DFT results

rhombohedral Ag2GeTeO6 (space group R3, no. 146)
functional: DFT-HSE06
computed band gap: 2.0 eV

U4B3C5 (space group Pmm2), +2.4% uniaxial strain along [100]
functional: rVV10+SOC
computed band gap: 0.0 eV

hexagonal MoP (space group P-6m2, no. 187)
functional: DFT-HSE06
computed band gap: 0.0 eV
measured: band gap 0 eV (a metal, no gap)

CsLuSeTe (space group R3m)
functional: DD-PBE0
computed band gap: 2.3 eV

CdSnF6 (space group R-3)
functional: DFT-HSE06
computed band gap: 6.2 eV

CsFePuS3 (space group P21/m)
functional: DFT-HSE06
computed band gap: 1.4 eV

orthorhombic MgIn3Sn2(010) surface (space group Cmmm, no. 65), 14.3 Å film
functional: DFT-HSE06
computed band gap: 0.0 eV

orthorhombic Ra6Pt2TlBi (space group Pmc21, no. 26)
functional: r2SCAN+rVV10
computed band gap: 0.0 eV